DFT-HSE06 predicts that GeAs in I4mm has a min. optical phonon freq. at Γ (imag. as negative) of 156.8 1/cm.
DFT-r2SCAN gives Ga3AlSb4 in Amm2 (+2.4% uniaxial strain along [001]) a min. optical phonon freq. at Γ (imag. as negative) of 45.25 1/cm.
DFT-PBEsol gives Na2TeBr4I2 in C2/m a min. optical phonon freq. at Γ (imag. as negative) of 23.45 1/cm, a mean clamped-ion dielectric constant of 5.134 and a directionally averaged long-wavelength refractive index of 2.266.
DFT-HSE06 predicts that CaCuAsN in P4/nmm has a min. optical phonon freq. at Γ (imag. as negative) of 94.99 1/cm.
DFT-PBEsol gives MgLa2Al7 in P-4m2 a min. optical phonon freq. at Γ (imag. as negative) of 59.50 1/cm, a phonon-limited basal-plane resistivity at room temperature of 37.53 μΩ-cm, a phonon-limited resistivity along the c axis at room temperature of 27.35 μΩ-cm, an electron-phonon coupling strength λ of 0.476 and a conduction-electron mean free path at room temperature of 5.173 nm.
In experiments on ZnS (F-43m), the thermal conductivity is 27 W/(m K) (300 K). In experiments on ZnS (sphalerite, F-43m), the thermal conductivity is 26.6 W/(m K) (single crystal, 273 K). In experiments on ZnS (wurtzite, P63mc), the thermal conductivity is 27 W/(m K) (in the basal plane). DFT-r2SCAN predicts that 8H-ZnS in P63mc has a min. optical phonon freq. at Γ (imag. as negative) of 34.00 1/cm, an average lattice thermal conductivity at room temperature of 26.65 W/m-K, a κL (⊥ c, 300 K) of 28.12 W/m-K, a c-axis lattice thermal conductivity at room temperature of 23.70 W/m-K and an orientation-averaged phonon thermal conductivity at room temperature for isotopically pure material of 29.09 W/m-K.
DFT-HSE06 gives ZrNbRuC in P63mc a min. optical phonon freq. at Γ (imag. as negative) of 45.73 1/cm.
optPBE-vdW gives MgMoO4 in Cmcm a min. optical phonon freq. at Γ (imag. as negative) of 112.4 1/cm.
r2SCAN+rVV10 predicts that Pb3TeSe8 in R-3m has a min. optical phonon freq. at Γ (imag. as negative) of 31.25 1/cm.
DFT-PBEsol gives CsKH2S2 in Pm (+2% equibiaxial strain in (100)) a min. optical phonon freq. at Γ (imag. as negative) of 39.20 1/cm, a mean clamped-ion dielectric constant of 2.962 and a directionally averaged long-wavelength refractive index of 1.721.
SevenNet-l3i5 (machine-learned potential) gives ordered Mg0.5Zn0.5O in C2/c a min. optical phonon freq. at Γ (imag. as negative) of -107.0 1/cm.
rVV10 gives beta-GaS in P63/mmc (+1.12% shear strain between [1-100] and [11-20]) a min. optical phonon freq. at Γ (imag. as negative) of 23.80 1/cm.